DFT results

Within PBEsol, LaY₄Cu in No. 123 (cell parameters taken from LaY₄Ag) is found to have a ρ0λ along c of 21.44 10⁻¹⁶ Ω m².

Within r²SCAN+rVV10, Pb2EuI6 in R-3m is found to have a bulk modulus B0 of 14 GPa.

Within rVV10, YHBr₂ in No. 194 is found to have an elastic stiffness coefficient c13 of 10.02 GPa, an elastic stiffness coefficient c33 of 35.69 GPa, an elastic stiffness coefficient c44 of 7.82 GPa and a νH of 0.258.

Within HSE06+D3, alpha-ruthenocene (C₁₀H₁₀Ru) (+4.5% [100]/[001] shear strain) is found to have a calculated Eg^dir of 5.171 eV, a strain energy per atom of 0.444 meV/atom and a shearing stress (τ) of 0.314 GPa.

VMoRhPt in No. 47 was studied in r2SCAN, where its zz component of the V electric-field-gradient tensor in its principal axis system equals 2.22 ×10²¹ V/m², its asymmetry parameter of the electric field gradient at V equals 0.02, its magnitude of the V quadrupole coupling constant equals 2.79 MHz, its max. NQR freq. (V) equals 0.597 MHz and its zz component of the Mo electric-field-gradient tensor in its principal axis system equals -1.03 ×10²¹ V/m².

Within r2SCAN, Sr₂InNbO₆ in No. 12 is found to have a bulk modulus B0 of 159 GPa.

CuAl₅Se₈ in No. 111 was studied in r2SCAN, where its energy above hull (E_hull) equals 8 meV/atom, its cohesive energy equals 3.93 eV atom⁻¹ and its density ρ equals 4.13 g/cm^3.

Within r2SCAN, Sr₂Ca₄La in No. 156 is found to have an unscreened plasma frequency of 0.99 eV, a root-mean-square Fermi velocity of 1.95 ×10⁵ m/s, a resistivity–mean free path product (ρλ) of 116 ×10⁻¹⁶ Ω m², a smallest intraband plasma frequency of 0.14 eV, a ħω_p (max) of 1.20 eV and a ρ0λ along the best axis of 78.4 ×10⁻¹⁶ Ω m².

Within r²SCAN+U, PrNiO₃ perovskite in No. 62 (remark: 4f moments left out) is found to have a volume dependence of the magnetic moment, ∂ln m/∂ln V of 1.37 and a B of 161 GPa.

Gd incorporated on the Hf sublattice in HfS₂ in No. 166 was studied in HSE06 (remark: 4f levels left out), where its transition level ε(0/−) measured from the VBM equals 0.03 eV and its transition level ε(0/−) measured down from the CBM equals 1.75 eV.

Within r²SCAN+rVV10, amorphous silicon-hydrogen (67 at.% Si and 33 at.% H, ρ = 2.074 g/cm³) (remark: a learned potential made the glass; this method failed its lab check; its conductivities tend to be low) is found to have a 100 K thermal conductivity by the Allen-Feldman (AF) method of 0.340 W/(m K), a 150 K thermal conductivity by the Allen-Feldman (AF) method of 0.433 W/(m K), a 200 K thermal conductivity by the Allen-Feldman (AF) method of 0.490 W/(m K), a 250 K thermal conductivity by the Allen-Feldman (AF) method of 0.526 W/(m K), a 400 K thermal conductivity by the Allen-Feldman (AF) method of 0.579 W/(m K) and a 500 K thermal conductivity by the Allen-Feldman (AF) method of 0.594 W/(m K).

CuFeRhS4 in P4122 was studied in r2SCAN, where its conduction-band density-of-states effective mass equals 0.77 m0, its NC (300 K) equals 1.7e+19 per cm³, its energy difference from the first conduction band to the next with the same spin equals 0.04 eV, its mh* equals 2.5 m0, its valence-band density-of-states effective mass equals 5.8 m0 and its effective valence band density of states (300 K) equals 3.5e+20 per cm³.

Within optB88-vdW, TiPtS2Se2 in P3m1 (-3% uniaxial strain along [1-100]) is found to have a minimum optical phonon frequency ω_min at the Γ point (imaginary modes negative) of 30.30 cm⁻¹.

Within r2SCAN, the (101) surface of ScV₂Ga₄ in No. 139 (outermost layer 2 Ga, subsurface V) is found to have a perpendicular relaxation of the outermost gallium atoms away from the slab's central plane of 0.03 Å.

Electrons in half-Heusler LiInSn was studied in r²SCAN + spin-orbit coupling (remark: The undoped crystal's own electrons and holes change the coefficient by 10 μV/K or more up to 10²⁰ per cm³ at 300 K, up to 10²⁰ at 600 K and up to 10²⁰ at 900 K, and the second set's often at heavier doping and lower temperature too. Those values hang on the overlap, and on giving electrons and holes the same relaxation time. r2SCAN can close a real gap. HSE06 gives these bands no gap), where its Seebeck coefficient at 600 K and a carrier concentration of 1e+18 cm⁻³ equals -31 uV/K, its Seebeck coefficient at 600 K and a carrier concentration of 1e+19 cm⁻³ equals -33 uV/K, its Seebeck coefficient at 600 K and a carrier concentration of 1e+20 cm⁻³ equals -50 uV/K and its Seebeck coefficient at 600 K and a carrier concentration of 1e+21 cm⁻³ equals -63 uV/K.

ScO₂ in No. 12 was studied in r2SCAN, where its cell volume per atom equals 11 Å^3/atom.

The (100) surface of ordered Ga₀.₇₅Al₀.₂₅P in No. 215 (outermost layer half a plane of Ga, subsurface 2 P, from the bulk band edges) was studied in r2SCAN, where its surface electron affinity χ equals 3.4 eV.

AgHSe in No. 39 (biaxially strained by +3% in the (100) plane) was studied in r²SCAN+D3(BJ) (remark: without LO-TO splitting), where its highest-frequency Γ mode without LO–TO splitting equals 2347 cm⁻¹.

Within r2SCAN, IrPdCuAl in No. 216 (uniaxial [110] strain of +0.5%) is found to have an average DOS within approximately ±0.2 eV of the Fermi level of 0.356 states/eV per atom, a Fermi velocity averaged over the Fermi surface of 5.735 10⁵ m/s, a strain energy per atom of 0.226 meV/atom and a uniaxial tensile stress (negative in compression) of 1.101 GPa.

Within PBEsol, rocksalt VC is found to have an average DOS within approximately ±0.2 eV of the Fermi level of 0.542 states/eV per atom and a Fermi velocity averaged over the Fermi surface of 4.827 10⁵ m/s.

Sc₂SiSe in No. 166 was studied in HSE12, where its calculated band gap Eg equals 0.0 eV.

As measured, InTaO4 (P2/c) has a = 4.832 Å (powder XRD, on the paper's own axes). Within MS2, wolframite-type InTaO₄ is found to have a unit-cell edge length a of 4.838 Å, a b-axis lattice constant of 5.804 Å, a unit-cell edge length c of 5.160 Å and a β of 91.33 °.

MoRh in No. 123 was studied in PBEsol, where its elastic Debye temperature θD equals 507.9 K.

VP₂S₆ in No. 1 (T/K = 600) was studied in r²SCAN+rVV10, where its lattice thermal conductivity κL equals 3.4 W/(m K), its κ_lat without phonon-isotope scattering equals 3.4 W/(m K), its lattice thermal conductivity at a grain size of 100 nm equals 2.5 W/(m K), its lattice thermal diffusivity αL equals 1.8 mm²/s, its isochoric heat capacity per unit volume equals 1.86 MJ/(m³ K) and its heat-capacity-weighted anharmonic phonon linewidth as a percentage of frequency equals 2.7.

Within r2SCAN, ordered Ba₀.₂₅Sr₀.₇₅ in No. 166 is found to have a shortest Ba–Sr bond length of 4.22 Å and a minimum Sr–Sr interatomic distance of 4.22 Å.

Within AMSET without the carriers' screening of phonons (r²SCAN's bands fitted to HSE06's, with spin-orbit coupling), hexagonal MoTe₂ is found to have a POP share of the total electron scattering rate at 600 K (pure crystal) of 85 %, a best-to-worst-axis S²σ ratio at 600 K from AMSET, at the electron concentration that maximizes the best-axis S²σ of 1.1, a peak n-type thermoelectric power factor S²σ at 600 K along the most favorable axis, from AMSET of 115.1 μW/(cm K²), an n-type electrical conductivity from AMSET at a carrier density of 10¹⁹ cm⁻³ and T = 600 K of 161 S/cm and an AMSET-calculated mobility at 600 K for an electron concentration of 10¹⁹ cm⁻³ of 101 cm2/V·s.

Within HSE06, ordered La₃AsSb₀.₅P₀.₅Bi in No. 12 is found to have a formation enthalpy of -1.6 eV atom⁻¹.

KHg4Bi3 in P4/mmm was studied in r2SCAN, where its average DOS within approximately ±0.4 eV of the Fermi level equals 0.363 states/eV per atom.

Within LDA, Hf₂Fe₂In in No. 127 is found to have a net spin moment of 0.5 μ_B/atom.

Within r2SCAN, Ca3Al2Ge2 in C2/m is found to have a magnitude of the Ge quadrupole coupling constant of 54.9 MHz and a max. NQR freq. (Ge) of 9.15 MHz.

GaGeO₃ in No. 162 was studied in r²SCAN + spin-orbit coupling, where its spin splitting of the valence band equals 0.00 meV, its α (VB spin splitting) equals 0.00 eV Å, its CB spin splitting equals 0.00 meV and its conduction-band spin-splitting constant α equals 0.00 eV Å.

Within LDA, MnNiZn6 in I4/mmm (at 3 GPa) is found to have a net spin moment of 0.0 μ_B/atom.